DFT results

[HSE06+D3] zinc-blende GaSb (F-43m): formation energy = -0.2 eV per atom [experimental value: formation enthalpy -41.9 kJ/mol, or -0.217 eV per atom]
[hybrid DFT (HSE06)] SrIn2Se4 (Fddd), Sr vacancy, site 8b at 0.12 0.12 0.62: transition level ε(0/2+) measured from the VBM = 0.67 eV, transition level ε(0/2+) measured down from the CBM = 1.88 eV, transition level ε(2−/0) measured from the VBM = 0.95 eV, transition level ε(2−/0) measured down from the CBM = 1.60 eV
[DFT (r2SCAN)] orthorhombic BaCa₂RhO₅ (Immm): mean Ba on-site force constant = 87 N/m, mean Ca on-site force constant = 131 N/m, mean Rh on-site force constant = 559 N/m, mean O on-site force constant = 159 N/m
[DFT (r2SCAN)] triclinic Zr₁₀Ni₄Pt₆In₆Sb₃Te (P1), V_In (q = 0), indium-rich environment: defect formation energy = 3.5 eV
[DFT (r2SCAN)] monoclinic Ti₄Pt₂In₅ (P2/m): resistivity–mean free path product along the worst axis = 58.3 ×10⁻¹⁶ Ω m²
[DFT (r2SCAN)] hexagonal ZrTaB₄ (P6/mmm): volume per atom = 10 A^3/atom
[r2SCAN with HSE06 band edges] diamond(111) covered by NiSb₂ (remark: this method failed its lab check): n-type Schottky barrier = 4.04 eV, p-type Schottky barrier = 1.26 eV
[PET-OMat-S (machine-learned potential)] tetragonal ordered BeSn₀.₅Si₀.₅As₂ (I4̄), +0.8% biaxial strain parallel to (110): lowest optical phonon frequency at Γ (imaginary shown as negative) = 92.50 cm-1
[DFT (r2SCAN)] BaAu5Sn2 (Immm): number of electrons in occupied 5p states per Ba atom = 6.0, EF-referenced center of mass of the occupied Ba 5p partial DOS = -13.71 eV, number of electrons in occupied 5d states per Au atom = 9.7, EF-referenced center of mass of the occupied Au 5d partial DOS = -4.50 eV, number of electrons in occupied 5s states per Sn atom = 1.6, EF-referenced center of mass of the occupied Sn 5s partial DOS = -7.51 eV
[DFT (r2SCAN)] orthorhombic Lu(SeO₃)Cl (Pnma), 600 K: median vg (heat carriers, highest-κ direction) = 2.1 km/s, median lifetime of phonons carrying heat along the best-conducting direction = 2.8 ps
[DFT (r2SCAN)] triclinic PtP₂O₇ (P1̄): hole band mass in a direction inclined at 7° to [100] = 1.6 m₀, effective mass of holes at an angle of 8° to [011] = 2.4 m₀, effective mass of holes at an angle of 13° to [011̄] = 5.1 m₀
[DFT (r2SCAN)] orthorhombic PbAl₂O₄ (Ama2): total (electronic + ionic) dielectric constant = 16